Calculations on In2Ga2AlN5 in R3m, #160 with DFT-LDA yield a volume of 12.6 Å^3/atom. With r2SCAN+rVV10, we obtain for MnInSn2Se5 in Cmc21 a volume of 26.4 Å^3/atom. With r2SCAN+rVV10, we obtain for C15H11AgCl3N5O3 in P-1, #2 a volume of 11.1 Å^3/atom. With vdW-DF3-opt2, we obtain for LaMg6In2 in P4/mmm, #123 a volume of 24.7 Å^3/atom. Calculations on In2AlBAs4 in Amm2 (+0.75% biaxial strain in the (001) plane) with DFT-LDA yield a volume of 22.4 Å^3/atom. With r2SCAN meta-GGA, we obtain for RhIrAl4 in C2/m a volume of 14.0 Å^3/atom. With HSE06 hybrid DFT, we obtain for MgAgInSe2S in P1, #1 a volume of 26.3 Å^3/atom. With GGA-PBEsol, we obtain for TaV2Si6 in C222, #21 (+1.5% (001) biaxial strain) a volume of 13.5 Å^3/atom. Calculations on MnCoAlB2 in Amm2 with r2SCAN meta-GGA yield a volume of 9.2 Å^3/atom. Calculations on Cs2LiHgBr5 in Cmc21, #36 with r2SCAN+rVV10 yield a volume of 35.5 Å^3/atom. With r2SCAN meta-GGA, we obtain for MnFe3Ge4 in Cm, #8 a volume of 14.3 Å^3/atom. Calculations on Eu2YTaO6 in P21/c, #14 with r2SCAN meta-GGA yield a volume of 13.9 Å^3/atom. With r2SCAN meta-GGA, we obtain for PtCuAg2 in P4mm, #99 a volume of 15.3 Å^3/atom. Calculations on Nb2Fe6B in I4/mmm with r2SCAN meta-GGA yield a volume of 12.1 Å^3/atom. Calculations on Ca2Cu2US5 in C2/m, #12 with r2SCAN meta-GGA yield a volume of 20.6 Å^3/atom. Calculations on L12 FePt3 (ε_[110] = -1.5%, uniaxial) with MACE-MPA-0 (machine-learned potential) (remark: not the ground state) yield a volume of 14.9 Å^3/atom. When unstrained FePt3 (Pm-3m) is measured, the volume is 14.42 Å³/atom (diffraction). With r2SCAN meta-GGA, we obtain for ScMgRhPd in F-43m, #216 a volume of 16.1 Å^3/atom. With r2SCAN meta-GGA, we obtain for NaMn2Se3 in P-3m1, #164 a volume of 20.9 Å^3/atom. With r2SCAN meta-GGA, we obtain for PtSi3P4 in I-42m a volume of 18.2 Å^3/atom. With MACE-MPA-0+D3(BJ) (machine-learned potential), we obtain for hexagonal barium bromide in P-62m, #189 a volume of 33.6 Å^3/atom. Experimentally, BaBr2 (Pnma) has a volume of 33.90 Å³/atom (diffraction). With r2SCAN meta-GGA, we obtain for BaRuGa3 in Pm-3m, #221 a volume of 22.6 Å^3/atom. With r2SCAN meta-GGA, we obtain for GeS2 in F222 a volume of 50.9 Å^3/atom. Experiment gives GeS2 (I-42d) a volume of 22.88 Å³/atom (diffraction). With HSE06 hybrid DFT, we obtain for Hf4PtPd in P4/mmm, #123 (ε_[001] = +2.4%, uniaxial) a volume of 19.6 Å^3/atom. With GGA-PBEsol, we obtain for Cu2GaAlS4 in Fmm2 (remark: doubtful: it relaxed to a cell whose proportions differ from the given one's by over 8%) a volume of 18.1 Å^3/atom.